Computed values

| formula | space group | case | theory | result | lab value |
|---|---|---|---|---|---|
| Cd2ZnS3 | P3m1, no. 156 | - | PET-OMAD-S (machine-learned potential) | lowest q = 0 optical phonon frequency ν_opt (minus sign if imaginary) 37.78 cm-1; mean linear expansion coefficient α at 300 K 4.869 ppm/K; Grüneisen parameter at 300 K 0.555; heat capacity at 300 K under constant pressure 138.30 J/(mol K); entropy at 298.15 K 206.70 J/(mol K) | - |
| half-Heusler TiCoSb | - | - | GGA-PBEsol | lowest q = 0 optical phonon frequency ν_opt (minus sign if imaginary) 238.3 cm-1; mean linear expansion coefficient α at 300 K 7.690 ppm/K; Grüneisen parameter at 300 K 1.574; heat capacity at 300 K under constant pressure 68.97 J/(mol K); entropy at 298.15 K 81.84 J/(mol K) | - |
| LiNi2Si | Fm-3m, no. 225 | - | GGA-PBEsol | lowest q = 0 optical phonon frequency ν_opt (minus sign if imaginary) 201.7 cm-1; mean linear expansion coefficient α at 300 K 11.82 ppm/K; Grüneisen parameter at 300 K 1.715; heat capacity at 300 K under constant pressure 86.00 J/(mol K); entropy at 298.15 K 89.20 J/(mol K) | - |
| BaGe | Cmcm, no. 63 | - | GGA-PBEsol | lowest q = 0 optical phonon frequency ν_opt (minus sign if imaginary) 70.97 cm-1; mean linear expansion coefficient α at 300 K 14.96 ppm/K; Grüneisen parameter at 300 K 1.154; heat capacity at 300 K under constant pressure 50.08 J/(mol K); entropy at 298.15 K 91.62 J/(mol K) | - |
| Sc2InN3 | I4/mmm, no. 139 | - | PET-OMAD-S (machine-learned potential) | lowest q = 0 optical phonon frequency ν_opt (minus sign if imaginary) 133.2 cm-1; mean linear expansion coefficient α at 300 K 9.682 ppm/K; CTE perpendicular to c at 300 K 9.384 ppm/K; αc at 300 K 10.28 ppm/K; Grüneisen parameter at 300 K 1.963; heat capacity at 300 K under constant pressure 120.78 J/(mol K) | - |
| half-Heusler TiPtGe | F-43m | at 6 GPa | PET-OMAD-S (machine-learned potential) | lowest q = 0 optical phonon frequency ν_opt (minus sign if imaginary) 213.6 cm-1; mean linear expansion coefficient α at 300 K 6.739 ppm/K; Grüneisen parameter at 300 K 1.680; heat capacity at 300 K under constant pressure 69.45 J/(mol K); entropy at 298.15 K 89.25 J/(mol K) | - |
| InB3P4 | P-4m2, no. 115 | - | PET-OMAD-S (machine-learned potential) | lowest q = 0 optical phonon frequency ν_opt (minus sign if imaginary) 99.35 cm-1; mean linear expansion coefficient α at 300 K 3.749 ppm/K; Grüneisen parameter at 300 K 0.686; heat capacity at 300 K under constant pressure 141.28 J/(mol K); entropy at 298.15 K 130.24 J/(mol K) | - |
| SrPd2P2 | I4/mmm | - | PET-OMAD-S (machine-learned potential) | lowest q = 0 optical phonon frequency ν_opt (minus sign if imaginary) 88.46 cm-1; mean linear expansion coefficient α at 300 K 14.67 ppm/K; Grüneisen parameter at 300 K 2.198; heat capacity at 300 K under constant pressure 119.70 J/(mol K); entropy at 298.15 K 168.15 J/(mol K) | - |
| NaYO2 | R-3m, no. 166 | - | PET-OMAD-S (machine-learned potential) | lowest q = 0 optical phonon frequency ν_opt (minus sign if imaginary) 125.2 cm-1; mean linear expansion coefficient α at 300 K 15.02 ppm/K; CTE perpendicular to c at 300 K 9.664 ppm/K; αc at 300 K 25.72 ppm/K; Grüneisen parameter at 300 K 1.397; heat capacity at 300 K under constant pressure 86.80 J/(mol K) | - |
| α-Sc | - | - | GGA-PBEsol | lowest q = 0 optical phonon frequency ν_opt (minus sign if imaginary) 134.8 cm-1; mean linear expansion coefficient α at 300 K 8.857 ppm/K; Grüneisen parameter at 300 K 0.874; heat capacity at 300 K under constant pressure 25.10 J/(mol K); entropy at 298.15 K 34.01 J/(mol K) | linear thermal expansion coefficient 10.2 10⁻⁶/K (hexagonal), Grüneisen parameter 1.16 (hcp (α), 298 K), heat capacity 25.2 J/(mol K) (hexagonal), standard entropy 8.28 cal/(mol K) (α, 298 K) |
| ε-TiH2 | - | at a pressure of 6 GPa | PET-OMAD-S (machine-learned potential) | lowest q = 0 optical phonon frequency ν_opt (minus sign if imaginary) 1199 cm-1; mean linear expansion coefficient α at 300 K 5.428 ppm/K; Grüneisen parameter at 300 K 1.259; heat capacity at 300 K under constant pressure 26.547 J/(mol K); entropy at 298.15 K 26.421 J/(mol K) | TiH2 (Fm-3m) at ambient pressure: linear thermal expansion coefficient 12.53 10⁻⁶/K (powder, 303 to 673 K, in-situ EXAFS); TiH2 (I4/mmm) at ambient pressure: heat capacity 30.3 J/(mol K) (298.15 K), standard entropy 29.7 J/(mol K) (298.15 K) |
| chalcopyrite CuGaTe2 | I-42d | - | GGA-PBEsol | lowest q = 0 optical phonon frequency ν_opt (minus sign if imaginary) 54.98 cm-1; mean linear expansion coefficient α at 300 K 8.183 ppm/K; Grüneisen parameter at 300 K 0.917; heat capacity at 300 K under constant pressure 96.48 J/(mol K); entropy at 298.15 K 161.04 J/(mol K) | linear thermal expansion coefficient 6.9 10⁻⁶/K (chalcopyrite, 300 K) |
| Ge3Si5 | P-4m2 | - | PET-OMAD-S (machine-learned potential) | lowest q = 0 optical phonon frequency ν_opt (minus sign if imaginary) 85.91 cm-1; mean linear expansion coefficient α at 300 K 3.520 ppm/K; Grüneisen parameter at 300 K 0.499; heat capacity at 300 K under constant pressure 170.24 J/(mol K); entropy at 298.15 K 195.92 J/(mol K) | - |
| CdZnSeTe | P3m1, no. 156 | - | GGA-PBEsol | lowest q = 0 optical phonon frequency ν_opt (minus sign if imaginary) 35.05 cm-1; mean linear expansion coefficient α at 300 K 6.067 ppm/K; CTE perpendicular to c at 300 K 8.318 ppm/K; αc at 300 K 1.566 ppm/K; Grüneisen parameter at 300 K 0.608; heat capacity at 300 K under constant pressure 96.84 J/(mol K) | - |
| ilmenite-type MgGeO3 | R-3 | at 4 GPa | GGA-PBEsol | lowest q = 0 optical phonon frequency ν_opt (minus sign if imaginary) 202.1 cm-1; mean linear expansion coefficient α at 300 K 6.588 ppm/K; Grüneisen parameter at 300 K 1.253; heat capacity at 300 K under constant pressure 88.65 J/(mol K); entropy at 298.15 K 68.75 J/(mol K) | MgGeO3 (R-3) at ambient pressure: linear thermal expansion coefficient 7.77 10⁻⁶/K (333 K, X-ray powder diffraction); MgGeO3 (phase not stated) at ambient pressure: standard entropy 70.5 J/(mol K) (298 K) |
| α′-Ag3In | Pm-3m | at 2.5 GPa | GGA-PBEsol | lowest q = 0 optical phonon frequency ν_opt (minus sign if imaginary) 103.9 cm-1; mean linear expansion coefficient α at 300 K 17.24 ppm/K; Grüneisen parameter at 300 K 2.596; heat capacity at 300 K under constant pressure 102.16 J/(mol K); entropy at 298.15 K 173.16 J/(mol K) | Ag3In (alloy, P63/mmc) at ambient pressure: linear thermal expansion coefficient 18.63 10⁻⁶/K (343 to 523 K, thermomechanical analysis) |
| tetragonal ZrH2 | - | - | GGA-PBEsol | lowest q = 0 optical phonon frequency ν_opt (minus sign if imaginary) 1069 cm-1; mean linear expansion coefficient α at 300 K 5.317 ppm/K; Grüneisen parameter at 300 K 1.212; heat capacity at 300 K under constant pressure 29.667 J/(mol K); entropy at 298.15 K 33.93 J/(mol K) | linear thermal expansion coefficient 9.3 10⁻⁶/K (polycrystal, 297 to 573 K, X-ray diffraction), heat capacity 31 J/(mol K) (single crystal, 298 K), standard entropy 35 J/(mol K) (single crystal, 298 K) |
| Be | P63/mmc | - | PET-OMAD-S (machine-learned potential) | lowest q = 0 optical phonon frequency ν_opt (minus sign if imaginary) 466.3 cm-1; mean linear expansion coefficient α at 300 K 12.77 ppm/K; CTE perpendicular to c at 300 K 13.85 ppm/K; αc at 300 K 10.61 ppm/K; Grüneisen parameter at 300 K 1.374; heat capacity at 300 K under constant pressure 15.92 J/(mol K) | linear thermal expansion coefficient 12 10⁻⁶/K (fibre), linear thermal expansion coefficient 12.4 10⁻⁶/K (in the basal plane, 300 K), linear thermal expansion coefficient 11 10⁻⁶/K (along c, 291 to 593 K, X-ray diffraction), Grüneisen parameter 1.16, heat capacity 16.5 J/(mol K) (hcp, 303 K) |
| Nb2CAs MAX phase | - | - | PET-OMAD-S (machine-learned potential) | lowest q = 0 optical phonon frequency ν_opt (minus sign if imaginary) 107.8 cm-1; mean linear expansion coefficient α at 300 K 5.112 ppm/K; Grüneisen parameter at 300 K 1.274; heat capacity at 300 K under constant pressure 83.56 J/(mol K); entropy at 298.15 K 91.28 J/(mol K) | linear thermal expansion coefficient 7.3 10⁻⁶/K (211 MAX phase, polycrystal, dilatometry) |
| Lu2Si2O7 | C2/m, no. 12 | - | GGA-PBEsol | lowest q = 0 optical phonon frequency ν_opt (minus sign if imaginary) 89.30 cm-1; mean linear expansion coefficient α at 300 K 1.315 ppm/K; Grüneisen parameter at 300 K 0.260; heat capacity at 300 K under constant pressure 190.6 J/(mol K); entropy at 298.15 K 197.9 J/(mol K) | linear thermal expansion coefficient 5.4 10⁻⁶/K (polycrystal, 295 to 1523 K, dilatometry up to 1250 °C) |
| AgInTe2 | I-42d, no. 122 | - | PET-OMAD-S (machine-learned potential) | lowest q = 0 optical phonon frequency ν_opt (minus sign if imaginary) 32.54 cm-1; mean linear expansion coefficient α at 300 K 11.11 ppm/K; Grüneisen parameter at 300 K 1.092; heat capacity at 300 K under constant pressure 98.32 J/(mol K); entropy at 298.15 K 188.36 J/(mol K) | linear thermal expansion coefficient 4.3 10⁻⁶/K (chalcopyrite, polycrystal) |
| TiCuIrAl | F-43m, no. 216 | - | PET-OMAD-S (machine-learned potential) | lowest q = 0 optical phonon frequency ν_opt (minus sign if imaginary) 107.1 cm-1; mean linear expansion coefficient α at 300 K 11.79 ppm/K; Grüneisen parameter at 300 K 2.274; heat capacity at 300 K under constant pressure 94.20 J/(mol K); entropy at 298.15 K 130.00 J/(mol K) | - |
| SrGe2 | P-3m1 | - | GGA-PBEsol | lowest q = 0 optical phonon frequency ν_opt (minus sign if imaginary) 120.4 cm-1; heat capacity at 300 K under constant pressure 73.08 J/(mol K); entropy at 298.15 K 115.98 J/(mol K) | - |
| CuAu-ordered Ga0.5Al0.5As | - | - | GGA-PBEsol | lowest q = 0 optical phonon frequency ν_opt (minus sign if imaginary) 83.36 cm-1; mean linear expansion coefficient α at 300 K 4.889 ppm/K; Grüneisen parameter at 300 K 0.628; heat capacity at 300 K under constant pressure 45.46 J/(mol K); entropy at 298.15 K 60.96 J/(mol K) | - |